Simulation summary

HSE06 gives tetragonal HgK2SiTe4 in I-42m (uniaxial [001] strain of +0.75%) a calculated E_g of 1.59 eV. In the lab, GaTe (layered, C2/m) shows a band gap of 1.8 eV (0 K). HSE06 gives rhombohedral GaTe in R-3m a calculated E_g of 0.80 eV. HSE06 gives trigonal Ba5O6H2 in P-3m1 a calculated E_g of 3.66 eV. LC-ωPBE predicts that rhombohedral La2SrBaN2O2 in R3m ((1,1) superlattice) (remark: doubtful: differences from other cells or methods may come from unequal k-meshes, smearings or other settings) has a calculated E_g of 7.92 eV. r2SCAN+rVV10 predicts that monoclinic InPd3As3 in Cm has a calculated E_g of 0.00 eV. When Sr2CaWO6 (double perovskite, P21/c) is measured, the band gap is 3.51 eV (powder, optical gap quoted from earlier work). HSE06 predicts that Sr2CaWO6 in Pmmn has a calculated E_g of 4.32 eV. HSE06 predicts that monoclinic MnTeCl6 in C2/m has a calculated E_g of 3.40 eV. LDA gives Ir2PtAl3 in P4/mmm a calculated E_g of 0.00 eV.